Calculated properties

When the (3-1-24) facet of BaThFe6Ir2Sb24 (space group R-3) (NM calculation) is calculated with DFT (r2SCAN) (remark: may be polar), the surface formation energy is 1.03 J m-2. When Ca2CoO4 (space group Immm) is calculated with r²SCAN+U, the unscreened free-carrier plasma energy ħω_p is 1.95 eV, the lowest principal unscreened plasma frequency is 0.38 eV, the lowest volume plasmon energy Ep is 1.66 eV, the width of the transparency window above the plasmon is 0.00 eV, the solar absorptance of an opaque sample is 69 % and the light transmittance τv of a 10 nm layer is 63 %. We ran DFT (r2SCAN) on Ag2ZrSe2S (space group C2/m) and found that its hull distance is 61 meV atom⁻¹, its cohesive energy is 4.09 eV atom⁻¹ and its density is 5.85 g/cm^3. We ran r²SCAN+U and HSE06 on TiV3O8 (space group P1) (remark: signs depend on the cell's orientation) and found that its e31 is 0.08 C/m2, its e32 is 0.20 C/m2, its e33 is 0.32 C/m2, its e34 is 0.01 C/m2, its e35 is 0.09 C/m2 and its e36 is 0.07 C/m2. When a film of cubic Rh(110) on cubic AlAs(110), fit 2 is calculated with r²SCAN+rVV10 with HSE06 band edges (remark: this method failed a lab check: a barrier's change between two metals on one substrate), the barrier height ΦBn is 0.963 eV and the barrier height ΦBp is 1.02 eV. We ran DFT (r2SCAN) on SrRhSi2 (space group R-3m) and found that its Sr-site Vzz is 0.10 ×10²¹ V/m², its EFG asymmetry parameter η at the Sr site is 0.00, its magnitude of e²qQ/h at the Sr site is 0.770 MHz, its highest ν_NQR(Sr) is 0.128 MHz, its Rh-site Vzz is 7.97 ×10²¹ V/m² and its EFG asymmetry parameter η at the Rh site is 0.00. When GdInO3 (space group P63cm) is calculated with DFT-PBEsol, the maximum thickness-shear-mode (TSM) coupling coefficient k² is 0.0 %, the highest transverse thin-film piezoelectric coefficient e31,f is 0.08 C/m2 and the maximum energy harvesting figure of merit is 0.1 GPa. We ran r²SCAN+rVV10 on Rb2LiInBi2 (space group Ibam) and found that its computed Eg is 0.53 eV. When TaNb6Sn (space group Pm-3) is calculated with DFT (r2SCAN), the Ta-5d N(EF) per eV per Ta atom is 0.65, the Nb-4d N(EF) per eV per Nb atom is 0.88, the Sn-5s N(EF) per eV per Sn atom is 0.016 and the Sn-5p N(EF) per eV per Sn atom is 0.067. When NaYS2 (space group R-3m) is calculated with DFT (r2SCAN), the electron Fröhlich coupling constant is 1.88, the electron polaron binding energy is 77 meV, the polaronic electron mass is 0.84 m_e, the hole polaron coupling constant (Froehlich alpha) is 2.25, the polaronic binding energy of a hole is 92 meV and the hole polaron effective mass is 1.5 m_e. When the (11-20) facet of Nb4AuSiC2 (space group P-6m2) (t_film = 6.3 Å) is calculated with hybrid DFT (HSE06), the work function φ is 3.69 eV. We ran r²SCAN + spin-orbit coupling on MgCdZn2O4 (space group I-42m) and found that its Seebeck coefficient α at 900 K without doping is -596 uV/K. When holes in GaAl2Te3 (space group C2/m) is calculated with HSE06 + spin-orbit coupling, the S (900 K, doping 1e+18 cm⁻³) is 637 uV/K, the S (900 K, doping 1e+19 cm⁻³) is 439 uV/K, the S (900 K, doping 1e+20 cm⁻³) is 245 uV/K and the S (900 K, doping 1e+21 cm⁻³) is 85 uV/K. When Y3CuGa3Ge2 (space group P-62m) is calculated with DFT (r2SCAN), the R(450 nm) is 58 %, the R(550 nm) is 51 %, the R(633 nm) is 53 % and the R(650 nm) is 53 %. We ran r²SCAN shifted to the HSE06 gap on BaAgAuS2 (space group Cmme) and found that its computed optical absorption onset relative to Eg is 0.73 eV, its absorption threshold for vertical transitions at α = 10 μm⁻¹ is 2.93 eV, its linear absorption coefficient (direct transitions, 589 nm) is 0.77 per μm and its ideal solar cell efficiency η (thickness L = 0.5 μm, direct absorption) is 19.6 %. When fcc Ag (+3% (111) biaxial strain) is calculated with DFT (r2SCAN), the average volume per atom is 17.9 Å³/atom. As measured, unstrained Ag (Fm-3m) has a volume of 17.06 Å³/atom (diffraction). We ran DFT (r2SCAN) on TbMn6Sn6 (space group P6/mmm) and found that its L* value is 79, its a* value is 0.00, its CIELAB yellow-blue coordinate b* is 6 and its chroma C* is 6. We ran DFT (r2SCAN) on CaSc2Ag3 (space group P4/mmm) and found that its volume-normalised absorption cross-section of a small spherical particle in water over 400–700 nm is 33 μm²/μm³ and its volume-normalised absorption cross-section of a small spherical particle in water over 700–1350 nm is 8.6 μm²/μm³. When WMo3Se4S4 (space group P3m1) is calculated with r²SCAN + spin-orbit coupling (remark: The undoped crystal's own electrons and holes change the coefficient by 10 μV/K or more up to 10¹⁸ per cm³ at 600 K and up to 10¹⁹ at 900 K, and the second set's often at heavier doping and lower temperature too. Those values hang on the gap, and on giving electrons and holes the same relaxation time. r2SCAN usually makes a gap too narrow. HSE06 gives these bands a gap of 0.90 eV), the σaa/τ at zero doping and T = 300 K is 2.7e-05 ×10¹⁸ per Ω m s, the σaa/τ at zero doping and T = 600 K is 0.020 ×10¹⁸ per Ω m s and the σaa/τ at zero doping and T = 900 K is 0.23 ×10¹⁸ per Ω m s. When a F-for-O substitution (F(O)) in V2WO8 (space group Cm) (position 2a, x/a = 0.0, y/b = 0, z/c = 0.62) is calculated with hybrid DFT (HSE06) (remark: further charges may be stable), the (1+/0) donor level above the valence band is 2.02 eV and the (1+/0) donor level below the conduction band is 0.65 eV. We ran DFT (r2SCAN) on Sc2Pd2Al (space group Immm) and found that its Sc-site Vzz is -1.51 ×10²¹ V/m², its EFG asymmetry parameter η at the Sc site is 0.96, its magnitude of e²qQ/h at the Sc site is 8.01 MHz, its highest ν_NQR(Sc) is 1.55 MHz, its Pd-site Vzz is 14.2 ×10²¹ V/m² and its EFG asymmetry parameter η at the Pd site is 0.21. When silicon phosphorus strontium oxide glass (P/(Si+P+Sr) = 0.19, Sr/(Si+P+Sr) = 0.1) is calculated with r²SCAN+rVV10 (remark: a learned potential made the glass), the density is 2.534 g/cm^3, the elastic modulus is 57.726 GPa, the mean coordination of the cations is 4.251, the average bond length is 1.752 Å and the formation energy per atom is -2.877 eV atom⁻¹. When the LaAlO3–CaTiO3 heterointerface, coherently strained to (001)-oriented CaTiO3 is calculated with a dielectric-dependent hybrid + spin-orbit coupling, the band offset VBM(first layer) − VBM(second layer) is -0.091 eV, the computed bandgap of the first layer is 5.590 eV and the computed bandgap of the second layer is 3.919 eV. We ran DFT (r2SCAN) on AgGaCr4Se8 (space group F-43m) and found that its hull distance is 0.0 meV atom⁻¹, its cohesive energy is 3.62 eV atom⁻¹ and its density is 5.60 g/cm^3. When Cs3PrDy2S6 (space group C2/m) is calculated with r²SCAN+rVV10 (remark: 4f levels left out), the hull distance is 7 meV atom⁻¹ and the density is 4.96 g/cm^3. When Pt7Al (space group Fm-3m) is calculated with DFT (r2SCAN), the bulk resistivity at room temperature is 18.1 micro-ohm cm. When LaAu2Zn (space group Pnma) is calculated with DFT (r2SCAN), the 5d-projected electron count per La site in the occupied bands is 2.4, the occupied La 5d band centre relative to EF is -2.72 eV, the 4f-projected electron count per La site in the occupied bands is 0.2, the occupied La 4f band centre relative to EF is -2.32 eV, the 5d-projected electron count per Au site in the occupied bands is 9.6 and the occupied Au 5d band centre relative to EF is -4.87 eV. We ran r²SCANh on CsNbS5 (space group P21/c) and found that its optical permittivity ε_opt is 4.91, its frequency of the lowest Γ-point optical mode is 8 1/cm and its highest zone-centre vibrational frequency including the LO shift is 541 1/cm. When Ti2Fe2Rh2InAl (space group P-4m2) is calculated with DFT (r2SCAN), the absorptive part ε2 of the interband dielectric function averaged from 800 to 2500 nm is 36. We ran PET-OMat-S+D3(BJ) (machine-learned potential) on ZrTeSe4 (space group C2/m) and found that its minimum optical phonon frequency ω_min at the Γ point (imaginary modes negative) is 42.42 1/cm. We ran r²SCAN+rVV10 on C3H4KN3OS3 (space group P-1) and found that its average QTAIM atomic volume of K is 21.4 Å^3, its average QTAIM atomic volume of C is 7.1 Å^3, its average QTAIM atomic volume of O is 19.9 Å^3, its average QTAIM atomic volume of N is 13.5 Å^3, its average QTAIM atomic volume of H is 2.5 Å^3 and its average QTAIM atomic volume of S is 30.0 Å^3. When C15 ZrCo2 is calculated with DFT (r2SCAN), the magnetic moment per atom is 0.68 μB per atom.